First-principles data

* Cd₂Sr₂SiGe [P4mm, #99]: PBEsol (remark: without LO-TO splitting) top optical phonon 221 cm-1
* TiIn₂ZnO₆ [R3, #146], -4.5% uniaxial deformation along [0001], cell otherwise fixed: r2SCAN (remark: without LO-TO splitting) top optical phonon 701 cm-1
* Bi₂SrBa₂ [P3̄m1, #164]: r²SCAN+rVV10 (remark: without LO-TO splitting) top optical phonon 104 cm-1
* C₂F₆Hg₂O₆S₂ [P1̄, #2]: HSE06+D3(BJ) (remark: without LO-TO splitting) top optical phonon 1309 cm-1
* chalcostibite copper antimony disulfide [Pnma, #62]: HSE06 (remark: without LO-TO splitting) top optical phonon 349 cm-1; vs experiment: CuSbS2 (orthorhombic chalcostibite, Pnma): highest zone-centre phonon 332 cm⁻¹ (film, Raman spectroscopy)
* Al₃CoPt₂Hf₃ [P6̄2m, #189]: PBEsol (remark: without LO-TO splitting) top optical phonon 318 cm-1
* Ge₃SnO₈ [P2/m, #10]: PBEsol (remark: without LO-TO splitting) top optical phonon 794 cm-1
* cesium hexafluorobromate [R3̄, #148]: r2SCAN (remark: without LO-TO splitting) top optical phonon 558 cm-1; vs experiment: highest zone-centre phonon 562 cm⁻¹ (powder, Raman)